MgRhCuZn in F-43m by r2SCAN meta-GGA => atomic volume 13.7 Å3/atom
Nb5Ga2Sn in Fmmm by r2SCAN meta-GGA => atomic volume 17.6 Å3/atom
Ni7Sb3 in C2/m by r2SCAN meta-GGA => atomic volume 13.4 Å3/atom
WPtAg in P4/nmm, biaxially strained by +1.2% in the (001) plane by r2SCAN+D3(BJ)-ATM+SOC => atomic volume 16.0 Å3/atom
Rb2AgCuCl6 in I4/mmm by r2SCAN+U+rVV10 => atomic volume 24.6 Å3/atom
Hf2CrZn in P4/mmm by r2SCAN+rVV10 => atomic volume 17.0 Å3/atom
MgZnCd2Te4 in Amm2 by r2SCAN meta-GGA => atomic volume 33.1 Å3/atom
Sr2RhAs2 in C2/m by r2SCAN+rVV10 => atomic volume 24.6 Å3/atom
RuF2Cl2 in Cmmm by rVV10 (remark: not the ground state) => atomic volume 17.9 Å3/atom
V12PdGa3 in Pmmm by r2SCAN meta-GGA => atomic volume 13.7 Å3/atom
beta-V2O5 in P21/m, -1.2% biaxial strain in the (001) plane by HSE06+D3(BJ) => atomic volume 11.0 Å3/atom; vs measured: unstrained V2O5 (Pmmn): volume = 12.80 Å³/atom (292 K, diffraction)
Rb2Tl2CdF6 in C2/m by r2SCAN meta-GGA => atomic volume 22.0 Å3/atom
NaInS2 in R-3m by PET-OMAD-S (machine-learned potential) => atomic volume 20.8 Å3/atom; vs measured: volume = 20.76 Å³/atom (diffraction)
AgNbO3 in R-3c by r2SCAN meta-GGA => atomic volume 12.1 Å3/atom; vs measured: AgNbO3 (Pbcm): volume = 12.15 Å³/atom (292 K, diffraction)
La2AtBr5 in Pm by r2SCAN+rVV10 => atomic volume 32.7 Å3/atom
CuCoS4 in P21/c by r2SCAN meta-GGA => atomic volume 15.0 Å3/atom